First-principles data

With r²SCAN, we obtain for V5P4 [I4/m] (remark: metallic, and in good metals electrons carry most of the heat) a Pugh ratio (K/G) of 1.51, a longitudinal speed of sound of 6.92 km s⁻¹, a shear-wave speed cs of 4.11 km s⁻¹, an average sound velocity of 4.55 km s⁻¹, a Debye temperature of 560 K and a minimum lattice thermal conductivity κ_min of 1.4 W/mK.
Calculations on fcc Ti with r²SCAN (remark: metallic, and in good metals electrons carry most of the heat) yield a Pugh ratio (K/G) of 2.27, a longitudinal speed of sound of 5.21 km s⁻¹, a shear-wave speed cs of 2.75 km s⁻¹, an average sound velocity of 3.07 km s⁻¹, a Debye temperature of 353 K and a minimum lattice thermal conductivity κ_min of 0.89 W/mK. In experiments on Ti (P63/mmc), the longitudinal speed of sound is 6070 m/s (298 K), the transverse speed of sound is 3.12 km/s (at room temperature) and the mean speed of sound is 3.539 km/s (polycrystal, 298 K, Debye average of ultrasonic velocities). In experiments on Ti (phase not stated), the Debye temperature is 420 K (mostly from low-temperature calorimetry).
With r²SCAN, we obtain for CuK₆Si₂O₈ [P-1] a Pugh ratio (K/G) of 1.99, a longitudinal speed of sound of 5.01 km s⁻¹, a shear-wave speed cs of 2.75 km s⁻¹, an average sound velocity of 3.07 km s⁻¹, a Debye temperature of 355 K and a minimum lattice thermal conductivity κ_min of 0.89 W/mK.
With r²SCAN, we obtain for CsBrF₄ [Immm] a Pugh ratio (K/G) of 3.98, a longitudinal speed of sound of 2.52 km s⁻¹, a shear-wave speed cs of 1.09 km s⁻¹, an average sound velocity of 1.23 km s⁻¹, a Debye temperature of 136 K and a minimum lattice thermal conductivity κ_min of 0.36 W/mK.
With r²SCAN, we obtain for AlZnAsSe [R3m] a Pugh ratio (K/G) of 1.86, a longitudinal speed of sound of 5.17 km s⁻¹, a shear-wave speed cs of 2.89 km s⁻¹, an average sound velocity of 3.22 km s⁻¹, a Debye temperature of 338 K and a minimum lattice thermal conductivity κ_min of 0.76 W/mK.
With r²SCAN, we obtain for Mn₆CaP₄ [P-6m2] (remark: metallic, and in good metals electrons carry most of the heat) a Pugh ratio (K/G) of 1.00, a longitudinal speed of sound of 5.44 km s⁻¹, a shear-wave speed cs of 3.56 km s⁻¹, an average sound velocity of 3.90 km s⁻¹, a Debye temperature of 475 K and a minimum lattice thermal conductivity κ_min of 1.2 W/mK.
Calculations on PdSi64 [R-3m] with r²SCAN yield a Pugh ratio (K/G) of 1.45, a longitudinal speed of sound of 8.76 km s⁻¹, a shear-wave speed cs of 5.26 km s⁻¹, an average sound velocity of 5.82 km s⁻¹, a Debye temperature of 637 K and a minimum lattice thermal conductivity κ_min of 1.5 W/mK.
With r2SCAN+U, we obtain for CoNi₂AgF₈ [Cmmm] a Pugh ratio (K/G) of 4.01, a longitudinal speed of sound of 5.47 km s⁻¹, a shear-wave speed cs of 2.37 km s⁻¹, an average sound velocity of 2.68 km s⁻¹, a Debye temperature of 347 K and a minimum lattice thermal conductivity κ_min of 1.1 W/mK.
Calculations on Cu4Au4Al3 [I4/mmm] with r²SCAN (remark: metallic, and in good metals electrons carry most of the heat) yield a Pugh ratio (K/G) of 4.23, a longitudinal speed of sound of 4.09 km s⁻¹, a shear-wave speed cs of 1.74 km s⁻¹, an average sound velocity of 1.96 km s⁻¹, a Debye temperature of 240 K and a minimum lattice thermal conductivity κ_min of 0.71 W/mK.
Calculations on C₁₀H₈CdCl₂I₂N₂ [P2₁/c] with r2SCAN+rVV10 yield a Pugh ratio (K/G) of 2.94, a longitudinal speed of sound of 2.39 km s⁻¹, a shear-wave speed cs of 1.16 km s⁻¹, an average sound velocity of 1.30 km s⁻¹, a Debye temperature of 158 K and a minimum lattice thermal conductivity κ_min of 0.43 W/mK.
With r²SCAN, we obtain for Pd₃MnZr₄ [P4/mmm] (remark: metallic, and in good metals electrons carry most of the heat) a Pugh ratio (K/G) of 4.04, a longitudinal speed of sound of 4.46 km s⁻¹, a shear-wave speed cs of 1.93 km s⁻¹, an average sound velocity of 2.18 km s⁻¹, a Debye temperature of 245 K and a minimum lattice thermal conductivity κ_min of 0.66 W/mK.
Calculations on NiSnTeO6 [P-31c] with r2SCAN+U yield a Pugh ratio (K/G) of 2.08, a longitudinal speed of sound of 6.08 km s⁻¹, a shear-wave speed cs of 3.29 km s⁻¹, an average sound velocity of 3.67 km s⁻¹, a Debye temperature of 485 K and a minimum lattice thermal conductivity κ_min of 1.4 W/mK.
With r2SCAN+rVV10, we obtain for SrMg5Bi4 [P-3m1] a Pugh ratio (K/G) of 2.01, a longitudinal speed of sound of 3.37 km s⁻¹, a shear-wave speed cs of 1.84 km s⁻¹, an average sound velocity of 2.06 km s⁻¹, a Debye temperature of 198 K and a minimum lattice thermal conductivity κ_min of 0.41 W/mK.
With r²SCAN, we obtain for NbBiBaO₆ [P-31c] a Pugh ratio (K/G) of 2.61, a longitudinal speed of sound of 4.55 km s⁻¹, a shear-wave speed cs of 2.29 km s⁻¹, an average sound velocity of 2.57 km s⁻¹, a Debye temperature of 300 K and a minimum lattice thermal conductivity κ_min of 0.78 W/mK.
With r²SCAN, we obtain for MgMn4GaC2 [P-6m2] (remark: metallic, and in good metals electrons carry most of the heat) a Pugh ratio (K/G) of 1.45, a longitudinal speed of sound of 6.50 km s⁻¹, a shear-wave speed cs of 3.89 km s⁻¹, an average sound velocity of 4.31 km s⁻¹, a Debye temperature of 559 K and a minimum lattice thermal conductivity κ_min of 1.5 W/mK.
Calculations on ScBiTeO₆ [P-31c] with r²SCAN yield a Pugh ratio (K/G) of 2.15, a longitudinal speed of sound of 5.87 km s⁻¹, a shear-wave speed cs of 3.15 km s⁻¹, an average sound velocity of 3.51 km s⁻¹, a Debye temperature of 439 K and a minimum lattice thermal conductivity κ_min of 1.2 W/mK.